{"compound": "CaAu4Hg2", "space_group": "I4/mmm", "method": "PET-OMAD-S (machine-learned potential)", "formation energy per atom [eV/atom]": -0.30}
{"compound": "HfZr2Pd4As4", "space_group": "Pm", "method": "r²SCAN", "DOS at E_F [per eV per atom]": 0.10}
{"compound": "monoclinic V₂CaO₆", "space_group": "#12", "method": "PBE", "remark": "it relaxed far from the starting structure", "static dielectric constant": 11.8, "measured": "static permittivity = 10.2 (monoclinic, ceramic, microwave frequency, 95.5% dense)"}
{"compound": "monoclinic Y₁₁Sb₅O₂₈", "space_group": "#6", "method": "HSE06", "calculated E_gap [eV]": 3.47}
{"compound": "tetragonal ordered Zr₀.₅Ti₀.₅Au₄", "space_group": "#83", "method": "HSE06", "cell volume per atom [Å3/atom]": 17.4}
{"compound": "monoclinic ordered BiAsSe₂Te₀.₂₅S₀.₇₅", "space_group": "#6", "method": "PET-MAD-S 1.6+D3(BJ) (machine-learned potential)", "cell volume per atom [Å3/atom]": 26.5}
{"compound": "monoclinic Al₄GeO₈", "space_group": "#12", "system": "germanium on the aluminum site, site 4i at 0.24 0 0.64", "method": "r2SCAN with HSE06 band edges", "E_ZPL (hole capture, initial charge -1) [eV]": 4.86, "relaxation energy E_rel (hole capture, initial charge -1) [eV]": 1.44, "average phonon energy ⟨ħω⟩ for hole trapping at a defect of charge -1 [meV]": 74, "S (Huang–Rhys, lower bound) for h⁺ capture at q = -1": 19.5, "classical activation energy for non-radiative capture of a hole by the defect with charge -1 [eV]": 2.04, "vertical emission energy for radiative hole capture by the -1 state [eV]": 3.42}
{"compound": "β-InSe", "method": "r2SCAN+rVV10", "shear modulus of elasticity [GPa]": 15.1, "E [GPa]": 38.3, "Poisson's ratio (μ)": 0.27, "crystallographic density D_x [g cm⁻³]": 5.44, "bulk modulus B [GPa]": 25.8, "A^U": 1.4, "measured": "density = 5.55 g/cm³ (hexagonal); InSe (3-layer polytype, R3m): bulk modulus = 35 GPa (ultrasonic measurement)"}